Simulation summary

Compound  Symmetry  System  expt.  Method  Remark  Result
Hf1 O9 V3  #9  -  -  r²SCAN+U  -  bulk over shear modulus 1.45; longitudinal sound speed 4.43 km/s; transverse sound speed 2.66 km/s; mean sound speed 2.94 km/s; Debye temperature 342 K; minimum lattice thermal conductivity 0.83 W/(m K)
Al4 Si6 Y3  #164  -  -  r²SCAN  -  absorption of a small sphere in water (400 to 700 nm) 12 μm²/μm³; absorption of a small sphere in water (700 to 1350 nm) 6.5 μm²/μm³
Al2 Mg2 S2 Se3  #164  T = 300 K  -  r²SCAN+rVV10  -  lattice thermal conductivity (a) 12 W/(m K); lattice thermal conductivity (b) 12 W/(m K); lattice thermal conductivity (c) 1.2 W/(m K)
Fe2 O9 Ru1 Sr3  #164  -  -  r²SCAN+U  -  site moments (Fe) 3.73 μB; site moments (Ru) -1.41 μB
Nb3Si5C8  P3m1  at 4 GPa  -  PBEsol  -  density of states within about 0.4 eV of the Fermi level 0.350 states/eV per atom
Cs2KNaSe2  Ibam  -  -  r²SCAN+rVV10  -  nearest neighbours (Na–Se) 2.98 Å; nearest neighbours (K–Se) 3.19 Å; nearest neighbours (Cs–Se) 3.58 Å
Mg3In2Ga2  P-1  -  -  r²SCAN  -  elastic constant (C45) -2.6 GPa; elastic constant (C46) -2.0 GPa; elastic constant (C56) 0.1 GPa
Ni1 Pd2  #139  -  -  r²SCAN+SOC  -  spin magnetisation 0.48 T
Sc2Ag4Zn5  Fmmm  -  -  r²SCAN  -  field gradient Vzz (Sc) 3.14 ×10²¹ V/m²; field gradient's asymmetry (Sc) 0.17; quadrupole coupling size (Sc) 16.7 MHz; highest NQR line (Sc) 3.57 MHz; field gradient Vzz (Ag) -2.91 ×10²¹ V/m²; field gradient's asymmetry (Ag) 0.91
α-tin monosulfide  -  -  a = 3.98, b = 4.33, c = 11.18 Å (orthorhombic layered, on the paper's own axes)  BEEF-vdW  -  lattice constant a 11.721 Å; lattice constant b 4.036 Å; lattice constant c 4.585 Å
barium hexafluorotitanate  #166  uniaxial strain ε = +2.4% along [11-20]  -  r²SCAN+D3(BJ)  -  lowest optical phonon at the zone centre (negative if imaginary) -34.58 cm⁻¹; mean electronic relative permittivity 2.525; long-wavelength refractive index (mean over directions) 1.589
melt-quenched amorphous Si40N40O20  -  Re(Si), avg. over sites  -  HSE06  this method missed its lab check in oxides; a learned potential made the glass  vertical level above valence band (charge -1 to 0) 1.54 eV; vertical level below conduction band (charge -1 to 0) 3.14 eV